Simulation summary

Formula  Symmetry  Theory  Result  measured
kalininite (zinc thiochromite)  -  SCAN  spin moment per Cr atom 2.70 μB  -
Cu3Au-type CrPt₃  -  PBE0  spin moment per Cr atom 3.30 μB; spin moment per Pt atom 0.29 μB  ordered moment 2.88 μB (for Cr, polarized neutron diffraction), ordered moment 0.27 μB (Cu3Au (L1_2) type, for Pt, 298 K, antiparallel to Cr moment, neutron diffraction)
chromium tetraphosphide (CrP₄)  C2/c  GGA-PBEsol  spin moment per Cr atom 0.00 μB  -
FeSi-type chromium monosilicide  -  r²SCAN+D3  spin moment per Cr atom 1.90 μB  -